* CsAlSiO4 (F-43m), temperature: 300: PET-MAD, anharmonic (SCPH), at 300 K, on a structure that the potential relaxed and DFT didn't volume at 300 K from SCPH with a machine-learned potential 16.82 Å³ per atom, SCPH vibrational entropy S_vib at 300 K (MLIP) 136.5 J/(mol K) [lab value: CsAlSiO4 (Pna21): volume = 16.22 Å³/atom (diffraction)]
* TaNbC2 (R-3m): PET-OMAD-S (machine-learned potential) softest optical mode frequency at q = 0 (negative if unstable) 97.62 cm^-1, directionally averaged linear coefficient of thermal expansion (CTE) at 300 K 6.896 10⁻⁶/K, linear thermal expansivity normal to the c-axis at 300 K 7.928 10⁻⁶/K, linear thermal expansion coefficient parallel to the c axis at 300 K 4.832 10⁻⁶/K, Grüneisen parameter at 300 K 2.127, CP(T = 300 K) 75.64 J/(mol K)
* SrCsAs (P4/nmm), element: Sr: a learned potential, harmonic, at constant volume, on a structure that the potential relaxed and DFT didn't harmonic phonon heat capacity at 298 K calculated with a machine-learned potential 73.2 J/(mol K)
* L12 LaSn3 (Pm-3m): DFT (PBEsol) directionally averaged linear coefficient of thermal expansion (CTE) at 300 K 16.88 10⁻⁶/K, Grüneisen parameter at 300 K 2.062, CP(T = 300 K) 102.84 J/(mol K), S at 298.15 K 190.92 J/(mol K) [lab value: linear thermal expansion coefficient = 18.8 10⁻⁶/K (293 K)]
* scandium tantalate (ScTaO4) (I4_1md), temperature: 300: PET-OMAD, anharmonic (SCPH), at 300 K (on a structure that the potential relaxed and DFT didn't) volume at 300 K from SCPH with a machine-learned potential 11.87 Å³ per atom, SCPH vibrational entropy S_vib at 300 K (MLIP) 111.6 J/(mol K)
* HoAu3 (Pmmn): PBEsol, harmonic phonon entropy at 298 K calculated with the PBEsol functional 192.4 J/(mol K), lowest cell-doubling zone-boundary phonon frequency from PBEsol (imaginary frequencies given as negative) 33 cm^-1, ω_max(Γ) (PBEsol, no NAC) 141 cm^-1, average phonon frequency (PBEsol) 88 cm^-1, PBEsol zero-point energy 16.4 meV per atom, upper bound over lower bound of the lowest phononic bandgap from DFT-PBEsol (taken as 1 without a gap) 1
* ZrSc (C2/m): PBEsol, quasi-harmonic to first order, at constant pressure isobaric heat capacity Cp at 300 K (PBEsol) 49.6 J/(mol K)
* InBiTe2 (R-3m), temperature: 300: PET-OMAD, anharmonic (SCPH), at 300 K (on a structure that the potential relaxed and DFT didn't) volume at 300 K from SCPH with a machine-learned potential 32.48 Å³ per atom, SCPH vibrational entropy S_vib at 300 K (MLIP) 210.4 J/(mol K)
* Na (Im-3m): PET-OMAD-S (machine-learned potential) (remark: doubtful) directionally averaged linear coefficient of thermal expansion (CTE) at 300 K 58.78 10⁻⁶/K, Grüneisen parameter at 300 K 1.256, CP(T = 300 K) 26.17 J/(mol K), S at 298.15 K 49.00 J/(mol K) [lab value: linear thermal expansion coefficient = 71 10⁻⁶/K (298 K, CRC Handbook value), Grüneisen parameter = 1.25 (293 K, from expansion), heat capacity = 28.4 J/(mol K) (293 K), standard entropy = 51.21 J/(mol K) (298 K)]
* HoLuS3 (R3): PBEsol, harmonic upper bound over lower bound of the lowest phononic bandgap from DFT-PBEsol (taken as 1 without a gap) 1.06, PBEsol zero-point energy 33.8 meV per atom, phonon entropy at 298 K calculated with the PBEsol functional 165.0 J/(mol K)
* Cu2S (P43212): PBEsol, quasi-harmonic to first order, at constant pressure, with the electrons' part, if any isobaric heat capacity Cp at 300 K (PBEsol) 71.7 J/(mol K) [lab value: Cu2S (α): heat capacity = 76.1 J/(mol K) (298 K)]
* Al2BaTe4 (I422), element: Ba: PBEsol, harmonic upper bound over lower bound of the lowest phononic bandgap from DFT-PBEsol (taken as 1 without a gap) 1.79, PBEsol zero-point energy 26.1 meV per atom, phonon entropy at 298 K calculated with the PBEsol functional 295.4 J/(mol K), average Ba vibrational frequency (PBEsol) 74 cm^-1, mean force constant of Ba (PBEsol) 50 N/m, PBEsol rms displacement of Ba along one axis at 0 K 0.0444 Å
* B2 rhodium aluminide (RhAl): DFT-LDA directionally averaged linear coefficient of thermal expansion (CTE) at 300 K 8.299 10⁻⁶/K, Grüneisen parameter at 300 K 1.966, CP(T = 300 K) 45.22 J/(mol K), S at 298.15 K 49.40 J/(mol K)
* Ta3SnH2 (P42/mmc), element: H: PBEsol, harmonic upper bound over lower bound of the lowest phononic bandgap from DFT-PBEsol (taken as 1 without a gap) 4.59, PBEsol zero-point energy 97.7 meV per atom, phonon entropy at 298 K calculated with the PBEsol functional 155.4 J/(mol K), average H vibrational frequency (PBEsol) 1311 cm^-1, mean force constant of H (PBEsol) 105 N/m, PBEsol rms displacement of H along one axis at 0 K 0.1162 Å
* Nb3HfB8 (P6/mmm): DFT (PBEsol) directionally averaged linear coefficient of thermal expansion (CTE) at 300 K 5.480 10⁻⁶/K, Grüneisen parameter at 300 K 1.645, CP(T = 300 K) 196.6 J/(mol K), S at 298.15 K 159.1 J/(mol K)
* Ti2MoGe2 (P4/mbm), element: Ge: PBEsol, harmonic upper bound over lower bound of the lowest phononic bandgap from DFT-PBEsol (taken as 1 without a gap) 1, PBEsol zero-point energy 39.7 meV per atom, phonon entropy at 298 K calculated with the PBEsol functional 136.0 J/(mol K), average Ge vibrational frequency (PBEsol) 214 cm^-1, mean force constant of Ge (PBEsol) 220 N/m, PBEsol rms displacement of Ge along one axis at 0 K 0.0355 Å